GGA-PBE run on corundum-type In₂O₃, +2.4% (0001) biaxial strain (remark: doubtful) finished: mean electronic relative permittivity = 5.843, long-wavelength refractive index (mean over directions) = 2.417; vs lab value: unstrained In2O3 (Ia-3): refractive index = 2.1; unstrained In2O3 (bixbyite, Ia-3): electronic permittivity = 4.6
GGA-PBEsol run on InAl₂As₂Sb [I-4m2, no. 119] (remark: doubtful) finished: mean electronic relative permittivity = 12.72, mean lattice thermal conductivity at 300 K = 19.89 W/(m K), lattice thermal conductivity across the c axis at 300 K = 22.51 W/(m K), lattice thermal conductivity along the c axis at 300 K = 14.66 W/(m K), mean lattice thermal conductivity at 300 K with a single isotope of each element = 20.04 W/(m K), long-wavelength refractive index (mean over directions) = 3.567
GGA-PBEsol run on PbTiO₃ [Amm2, no. 38], constrained to the BaTiO₃ lattice finished: mean electronic relative permittivity = 7.333, long-wavelength refractive index (mean over directions) = 2.708, lowest optical phonon at the zone centre (negative if imaginary) = -35.05 cm⁻¹; vs lab value: unstrained PbTiO3 (P4mm): electronic permittivity = 6.25, refractive index = 2.668 (ceramic, at 633 nm, 300 K, ellipsometry)
LDA run on Rb₂O₆IBr [R3m, no. 160] finished: mean electronic relative permittivity = 3.882, long-wavelength refractive index (mean over directions) = 1.970, birefringence (extraordinary less ordinary index) = -0.164